Computed values

WC gives FeCo3Al4 [P4/mmm] a magnetic moment of 0.03 μB/atom.

r2SCAN predicts that Nb₃Bi₅O₁₆ [P2] has a magnetic moment of 0.00 μB/atom.

rVV10 gives MnBaF₄ [Cmc2₁] (remark: in its own antiferromagnetic order) a magnetic moment of 0.00 μB/atom.

r2SCAN+SOC predicts that Pt₂Ir₃Gd [Cmmm] has a magnetic moment of 1.15 μB/atom.

r2SCAN predicts that CuAgK₂F₆ [Fm3̄m] has a magnetic moment of 0.00 μB/atom.

r2SCAN+rVV10 predicts that FeRb₂Te₂ [Ibam] has a magnetic moment of 0.00 μB/atom.

r2SCAN gives ZrFe5O3 [P31m] (on the lattice of ZrTi5O3) a magnetic moment of 1.74 μB/atom.

Experiment gives Mn7LaO12 (C2/m) a net moment of 0.2 μB/atom (a remanent moment, at a low temperature, by magnetisation measurements, on a polycrystal). MS-PBEl gives Mn₇LaO₁₂ [Im3̄] a magnetic moment of 1.40 μB/atom.

HSE06 predicts that the (110) facet of Rh₄MnHf₅ [P4/mmm] (9.0 Å film) has a magnetic moment of 0.28 μB/atom.

r2SCAN gives CoHfBN [P4/nmm] a magnetic moment of 0.00 μB/atom.

r2SCAN gives NaCeSn [P63/mmc] a magnetic moment of 0.00 μB/atom.

HSE06 predicts that Zn₃Ni₄Mg₂Sc₃Li₂Sb₇ [I4̄m2] has a magnetic moment of 0.00 μB/atom.